Calculated properties

r2SCAN meta-GGA predicts that tetragonal intermetallic WFeNiIr (I$\bar{4}$m2) has a mean interband ε″ (800–2500 nm) of 39. r²SCAN+rVV10 predicts that monoclinic Na$_3$GeSe$_3$ (P2$_1$/c) has an enthalpy of formation of -1.0 eV atom⁻¹. r²SCAN with HSE06 band edges predicts that interstitial H in W2O3(PO4)2 (Pnma) (in the growth that favours it most) (remark: further charges may be stable) has a defect formation energy at the valence band maximum (q = +1) of -2.82 eV and a defect formation energy at the valence band maximum (q = 0) of 0.26 eV. r²SCAN+rVV10 gives triclinic C$_{16}$H$_{10}$Cu$_3$N$_7$S$_3$ (P1) an elastic modulus c$_{11}$ of 35.5 GPa, an elastic modulus c$_{12}$ of 10.7 GPa, an elastic modulus c$_{13}$ of 15.3 GPa, an elastic modulus c$_{22}$ of 23.0 GPa, an elastic modulus c$_{23}$ of 14.9 GPa and an elastic modulus c$_{33}$ of 27.9 GPa. r²SCAN and r²SCAN+rVV10 predicts that orthorhombic InAlP$_2$Se$_8$ (P222) (remark: signs depend on the cell's orientation) has an optical-phonon contribution to the Pockels tensor element r$_{41}$ of -2.22 pm/V, an optical-phonon contribution to the Pockels tensor element r$_{52}$ of -0.65 pm/V and an optical-phonon contribution to the Pockels tensor element r$_{63}$ of -0.26 pm/V. DD-RSH-CAM predicts that W on Ta's site in β-Li3TaO4 (C2/c) has an ε(+1/0) − E$_v$ of 4.96 eV, a donor ionization energy (+1/0) of 2.99 eV, an acceptor ionization energy (0/−1) of 6.06 eV, an E$_c$ − ε(0/−1) of 1.89 eV, an ε(−1/−2) − E$_v$ of 6.07 eV and an E$_c$ − ε(−1/−2) of 1.87 eV. PBEsol + spin-orbit coupling gives trigonal lanthanum magnesium antimonide (LaMg$_2$Sb$_2$) (P$\bar{3}$m1) a relative increase in electrical resistivity with temperature at 300 K of 0.35 % per K, a specific electrical resistance at 77 K of 9.9 uOhm cm, a lowest 8 nm nanowire resistivity among the three axes at 300 K of 49 uOhm cm, a current-weighted carrier mean free path ℓ (300 K) of 5.3 nm, a Drude lifetime τ$_D$ at T = 300 K of 10 fs and an electron thermal conductivity k$_e$ at 300 K (WF law) of 15 W/mK. r2SCAN meta-GGA predicts that Y3Pd2Au (P21/m) has a CIE L* of 76, a colour parameter a* of 0.00, a CIE 1976 b* coordinate of 8 and a CIE 1976 a,b chroma of 8. r2SCAN meta-GGA gives ScTiTa2C4 (P2/m) a number of 3d electrons per scandium atom in filled states of 1.9, a number of 3d electrons per titanium atom in filled states of 2.7, a band center ε_3d − E$_F$ of occupied Ti states of -3.42 eV, a number of 5d electrons per tantalum atom in filled states of 3.6, a number of 2p electrons per carbon atom in filled states of 3.4 and a band center ε_2p − E$_F$ of occupied C states of -3.70 eV. GGA-PBEsol gives hexagonal titanium(III) nitride (TiN) (P6$_3$/mmc) a cell volume per atom of 11 Å³/atom. In experiments on TiN (Fm-3m), the volume is 9.49 Å³/atom (diffraction). GGA-PBEsol gives FeCoSi (Pnma) (at 2.5 GPa) a calculated E$_g$ of 0.0 eV. HSE06 hybrid DFT predicts that triclinic indium dihydride (InH$_2$) (P1) has a calculated fundamental gap including spin–orbit effects of 0.00 eV. r²SCAN + spin-orbit coupling predicts that tetragonal intermetallic Co$_2$Pt (I4$_1$/amd) has a magneto-crystalline anisotropy energy density K$_{MCA}$ of -5.72 MJ/m³, an anisotropy energy E$_{ani}$ of -0.67 meV per magnetic atom and a magnetization due to electron spin of 1.31 T. r²SCAN+rVV10 shifted to the HSE06 gap predicts that monoclinic C$_4$H$_{11}$BBrF$_4$N (P2$_1$/m) has a long-wavelength refractive index of 1.54, an ε$_∞$ of 2.36, a refractive index at 589 nm of 1.55, a long-wavelength refractive-index anisotropy of 0.081, a refractive-index anisotropy at 589 nm of 0.086 and an Abbe number (ν$_d$) of 74. r2SCAN meta-GGA gives rhombohedral intermetallic BaCaMg$_2$Ag$_4$ (R$\bar{3}$m) a ρλ along the worst axis of 36.3 ×10⁻¹⁶ Ω m². PET-OMat-S (machine-learned potential) predicts that tetragonal Nb$_2$SiP (P4mm) has an enthalpy of formation of -0.5 eV atom⁻¹. r2SCAN meta-GGA predicts that Hf3Rh5 (Pbam) has a rigidity modulus of 72.3 GPa, an elastic modulus of 194 GPa, a Poisson coefficient of 0.35, a ρ of 13.5 g/cm³, a K of 209 GPa and a universal anisotropy of 0.36. GGA-PBEsol gives MgZn5S5Se (P3m1) an enthalpy of formation of -0.9 eV atom⁻¹. r2SCAN meta-GGA predicts that cubic niobium copper nitride (Nb$_3$Cu$_2$N) (P4$_1$32) has a niobium 4d density of states at the Fermi energy per eV per niobium atom of 1.04, a copper 3d density of states at the Fermi energy per eV per copper atom of 0.22 and a nitrogen 2p density of states at the Fermi energy per eV per nitrogen atom of 0.17. SevenNet-l3i5 (machine-learned potential) predicts that monoclinic SrZrP$_2$O$_8$ (C2/m) has a lowest Γ-point phonon frequency excluding acoustic modes (imaginary reported as negative) of -29.72 1/cm. r²SCAN+rVV10 predicts that monoclinic diarsenic triselenide (As$_2$Se$_3$) (C2/m) (remark: without LO-TO splitting) has an ω$_{max}$(Γ) of 251 1/cm. r²SCAN+U+rVV10 predicts that trigonal lead magnesium manganese chloride (PbMgMnCl$_6$) (P$\bar{3}$1c) has a Mn spin moment magnitude (with SOC) of 4.49 μB. r2SCAN meta-GGA gives monoclinic KH$_2$PO$_3$Se (Cm) (+2.4% [100]/[010] shear strain) an electron effective mass m* of 0.44 m0. r²SCAN+rVV10 predicts that trigonal lithium silver cerium bromide (LiAgCeBr$_6$) (P$\bar{3}$1c) has an energy above the ground-state hull of 10 meV atom⁻¹, an energy of cohesion of 3.46 eV atom⁻¹ and a ρ of 4.72 g/cm³. r²SCAN+rVV10 gives triclinic C$_{16}$H$_6$AuCuF$_{10}$N$_2$ (P1) an elastic modulus c$_{11}$ of 19.5 GPa, an elastic modulus c$_{12}$ of 5.9 GPa, an elastic modulus c$_{13}$ of 8.6 GPa, an elastic modulus c$_{22}$ of 34.5 GPa, an elastic modulus c$_{23}$ of 16.5 GPa and an elastic modulus c$_{33}$ of 29.3 GPa. r2SCAN meta-GGA predicts that monoclinic silver chromium tin sulfide (Ag$_2$Cr$_2$SnS$_6$) (C2/m) (at T = 600 K) has a phonon frequency below which 50% of the heat is carried for a grain size of 100 nm of 74 1/cm and a phonon frequency below which 90% of the heat is carried for a grain size of 100 nm of 167 1/cm. r2SCAN meta-GGA predicts that neutral antisite Ru on the Al sublattice (next to 4 Rh and 4 Ru) in tetragonal intermetallic Ru$_2$Rh$_3$CoAl$_6$ (I4/mmm) (supercell size: 24 atoms) has an average DOS within approximately ±0.4 eV of the Fermi level of 0.282 states/eV per atom, a spin polarisation in the vicinity of the Fermi level of 1.74 % and a maximum site-projected spin moment of 1.438 μB. r²SCAN+rVV10 gives Sr3NI3 (C2/m) an energy above the ground-state hull of 2 meV atom⁻¹, an energy of cohesion of 3.74 eV atom⁻¹, a ρ of 4.41 g/cm³ and a ΔH$_f$ (incl. SOC) of -1.591 eV atom⁻¹. r2SCAN meta-GGA predicts that tetragonal calcium palladium copper silicide (CaPdCuSi$_2$) (I$\bar{4}$m2) has a real part of the dielectric function at 633 nm of -7.8 and an imaginary part of the dielectric constant at a wavelength of 633 nm of 10. r2SCAN meta-GGA gives tetragonal intermetallic NbNi$_4$Zn$_5$ (P4/mmm) a CIE L* of 78, a colour parameter a* of 6, a CIE 1976 b* coordinate of 5 and a CIE 1976 a,b chroma of 8. r2SCAN meta-GGA predicts that monoclinic magnesium beryllium sulfide (MgBeS$_2$) (Cm) has an average Bader volume per Mg atom of 6.2 Å³, an average Bader volume per Be atom of 2.1 Å³ and an average Bader volume per S atom of 32.3 Å³. r2SCAN meta-GGA gives Sc8IrAg2 (C2/m) a net magnetization of 0.1 μB/atom.